{"formula": "zinc-blende CdTe", "xc": "PBEsol", "Poisson's ratio (Hill average)": 0.349, "longitudinal speed of sound in a polycrystal [km/s]": 3.232, "transverse speed of sound in a polycrystal [km/s]": 1.558, "elastic Debye temperature [K]": 160.4, "lab value": "Poisson's ratio 0.4, longitudinal speed of sound 3.08 km/s, transverse speed of sound 1.7 km/s (zincblende, 300 K), Debye temperature 160 K (calorimetric, limit T to 0 K)"}
{"formula": "CsI", "sg": "Fm-3m", "xc": "LDA", "Poisson's ratio (Hill average)": 0.328, "longitudinal speed of sound in a polycrystal [km/s]": 2.208, "transverse speed of sound in a polycrystal [km/s]": 1.116, "elastic Debye temperature [K]": 99.76, "lab value": "CsI (CsCl structure, Pm-3m): Poisson's ratio 0.268 (polycrystal, 298 K, Voigt-Reuss-Hill average of single-crystal constants, from single-crystal elastic constants); CsI (CsCl type, Pm-3m): longitudinal speed of sound 2.225 km/s (286 K, Hill average from single-crystal constants, ultrasonic pulse), transverse speed of sound 1.276 km/s (286 K, Hill average of single-crystal elastic constants, ultrasonic pulse); CsI (Pm-3m): Debye temperature 115 K (from elastic constants)"}
{"formula": "rock-salt HfN", "sg": "Fm-3m, no. 225", "xc": "r²SCAN", "Poisson's ratio (Hill average)": 0.258, "longitudinal speed of sound in a polycrystal [km/s]": 6.097, "transverse speed of sound in a polycrystal [km/s]": 3.484, "elastic Debye temperature [K]": 510.9, "lab value": "Poisson's ratio 0.25 (cubic), Debye temperature 421 K (B1, calorimetric, computed per mole of metal atoms only, low-temperature specific heat)"}
{"formula": "NaH", "sg": "Fm-3m, no. 225", "xc": "PBE", "Poisson's ratio (Hill average)": 0.175, "longitudinal speed of sound in a polycrystal [km/s]": 5.905, "transverse speed of sound in a polycrystal [km/s]": 3.705, "elastic Debye temperature [K]": 502.5}
{"formula": "rock-salt MgS", "xc": "PBEsol", "Poisson's ratio (Hill average)": 0.216, "longitudinal speed of sound in a polycrystal [km/s]": 7.504, "transverse speed of sound in a polycrystal [km/s]": 4.518, "elastic Debye temperature [K]": 574.3}
{"formula": "Li6MnCl8", "sg": "Fm-3m, no. 225", "xc": "RPBE", "Poisson's ratio (Hill average)": 0.230, "longitudinal speed of sound in a polycrystal [km/s]": 4.545, "transverse speed of sound in a polycrystal [km/s]": 2.691, "elastic Debye temperature [K]": 326.5}
{"formula": "rock-salt PbTe", "xc": "PBE", "Poisson's ratio (Hill average)": 0.241, "longitudinal speed of sound in a polycrystal [km/s]": 3.006, "transverse speed of sound in a polycrystal [km/s]": 1.757, "elastic Debye temperature [K]": 177.0, "lab value": "Poisson's ratio 0.27 (cubic, polycrystal, 293 K), longitudinal speed of sound 2900 m/s (NaCl type), transverse speed of sound 1610 m/s (rock-salt, ultrasonic), Debye temperature 130 K (calorimetric, average over 20-260 K)"}
{"formula": "TaMo", "sg": "Pm-3m, no. 221", "xc": "PBE", "Poisson's ratio (Hill average)": 0.344, "longitudinal speed of sound in a polycrystal [km/s]": 4.965, "transverse speed of sound in a polycrystal [km/s]": 2.420, "elastic Debye temperature [K]": 315.6}
{"formula": "AlGaF6", "sg": "R-3", "xc": "PBEsol", "remark": "doubtful", "Poisson's ratio (Hill average)": 0.035}
{"formula": "NaCl-type LaP", "xc": "LDA", "Poisson's ratio (Hill average)": 0.257, "longitudinal speed of sound in a polycrystal [km/s]": 5.200, "transverse speed of sound in a polycrystal [km/s]": 2.975, "elastic Debye temperature [K]": 331.4}
{"formula": "half-Heusler MgAgSb", "xc": "PBEsol", "Poisson's ratio (Hill average)": 0.368, "longitudinal speed of sound in a polycrystal [km/s]": 3.876, "transverse speed of sound in a polycrystal [km/s]": 1.774, "elastic Debye temperature [K]": 210.6, "lab value": "MgAgSb (I-4c2): transverse speed of sound 1.715 km/s; MgAgSb (phase not stated): longitudinal speed of sound 3708 m/s, or 3.708 km/s (polycrystal)"}
{"formula": "NaCl-type CaTe", "xc": "PBE", "Poisson's ratio (Hill average)": 0.238, "longitudinal speed of sound in a polycrystal [km/s]": 4.031, "transverse speed of sound in a polycrystal [km/s]": 2.364, "elastic Debye temperature [K]": 244.1}
{"formula": "B1 ScAs", "case": "pressurized to 10 GPa", "xc": "PBEsol", "Poisson's ratio (Hill average)": 0.277, "longitudinal speed of sound in a polycrystal [km/s]": 6.367, "transverse speed of sound in a polycrystal [km/s]": 3.537, "elastic Debye temperature [K]": 446.3}
{"formula": "rock-salt CsCl", "xc": "LDA", "Poisson's ratio (Hill average)": 0.330, "longitudinal speed of sound in a polycrystal [km/s]": 2.836, "transverse speed of sound in a polycrystal [km/s]": 1.428, "elastic Debye temperature [K]": 141.8, "lab value": "CsCl (CsCl structure, Pm-3m): longitudinal speed of sound 2.839 km/s (polycrystal, derived from elastic constants and density, VRH average), Debye temperature 159 K (298 K, from elastic constants); CsCl (CsCl type, Pm-3m): transverse speed of sound 1.594 km/s (286 K, Hill average from single-crystal constants, ultrasonic pulse); CsCl (Pm-3m): Poisson's ratio 0.27"}
{"formula": "rock-salt HfC", "sg": "Fm-3m, no. 225", "xc": "PBEsol", "Poisson's ratio (Hill average)": 0.198, "longitudinal speed of sound in a polycrystal [km/s]": 6.287, "transverse speed of sound in a polycrystal [km/s]": 3.856, "elastic Debye temperature [K]": 549.9, "lab value": "Poisson's ratio 0.18 (cubic), Debye temperature 552 K (NaCl type, from elastic constants)"}
{"formula": "rock-salt KCl", "sg": "Fm-3m, no. 225", "xc": "PBEsol", "Poisson's ratio (Hill average)": 0.272, "longitudinal speed of sound in a polycrystal [km/s]": 3.970, "transverse speed of sound in a polycrystal [km/s]": 2.220, "elastic Debye temperature [K]": 235.6, "lab value": "Poisson's ratio 0.29 (rocksalt), longitudinal speed of sound 3.88 km/s (sylvite), transverse speed of sound 2.183 km/s (rock salt, single crystal, 297 K, Hill average of single-crystal elastic constants, resonance), Debye temperature 230 K (sylvite)"}